Calculated properties

LDA run on ordered Cd0.5Zn0.5S0.5Se0.5 (space group P3m1, no. 156) finished: average volume per atom = 22.6 Å^3/atom
LDA run on AgIr2Y3 (space group P-3m1, no. 164) finished: average volume per atom = 19.7 Å^3/atom
r2SCAN run on BLaNRe (space group P4/nmm, no. 129) finished: average volume per atom = 14.3 Å^3/atom
HSE06@PBE run on zincblende boron phosphide (space group F-43m, no. 216), +1.5% (110) biaxial strain, out-of-plane dimension fixed finished: theoretical smallest direct gap = 4.045 eV; vs experimental value: BP (F-43m): smallest direct gap 4.25 eV (film, photo- and electroreflectance)
r2SCAN, for one domain at 0 K run on Li4Na5S12Ta3 (space group Pmn2_1, no. 31) finished: absolute c-axis piezoelectric strain coefficient d_33 = 73.4 pC/N
r2SCAN+rVV10 run on mercury(I) perrhenate (HgReO4) (space group R-3m, no. 166) finished: net magnetic moment μ = 0.00 μB per atom
r2SCAN+rVV10 run on ISeTl3 (space group Cmcm, no. 63) finished: density = 7.63 g cm⁻³, E_compound − E_competing phases = 82 meV per atom, E_coh per atom = 2.72 eV atom⁻¹
r2SCAN+rVV10 run on alpha-VIr (space group Cmmm) finished: net magnetic moment μ = 0.00 μB per atom
PBE run on zinc-blende CdSe (space group F-43m) finished: average volume per atom = 29.6 Å^3/atom; vs experimental value: CdSe (P63mc): volume 28.05 Å³/atom (diffraction)
PBEsol run on β-magnesium silicide, uniaxially strained by +2% along [111] finished: bulk elastic modulus = 53 GPa; vs experimental value: unstrained Mg2Si (Fm-3m): bulk modulus 57 GPa
GW (G₀W₀@LDA) run on PbCl2 (space group Fm-3m), on the lattice of BaCl2 finished: theoretical bandgap energy = 4.90 eV; vs experimental value: unstrained PbCl2 (orthorhombic, Pnma): band gap 4.88 eV (298 K)
SevenNet-l3i5 (machine-learned potential) run on Co6MoTi (space group P-6m2, no. 187) finished: lowest zone-center optical phonon frequency (negative if imaginary) = 78.57 cm-1
r2SCAN run on thallium calcium chloride (TlCaCl3) (space group Pnma, no. 62) finished: net magnetic moment μ = 0.00 μB per atom
r2SCAN run on AlAu2Zr (space group Fm-3m, no. 225) finished: net magnetic moment μ = 0.00 μB per atom
r2SCAN+U+rVV10 run on CrNaO4P (space group I-4, no. 82) finished: average volume per atom = 13.3 Å^3/atom
PBEsol run on gallium antimonide (GaSb) finished: H_V (empirical estimate) = 4.654 GPa, longitudinal wave velocity of the polycrystalline aggregate = 4.080 km s⁻¹, isotropic aggregate V_S = 2.353 km s⁻¹, θ_D from the mean sound velocity = 254.5 K; vs experimental value: Knoop hardness 448 kgf/mm² (single crystal), longitudinal speed of sound 4.3 km/s, transverse speed of sound 2.52 km/s, Debye temperature 266 K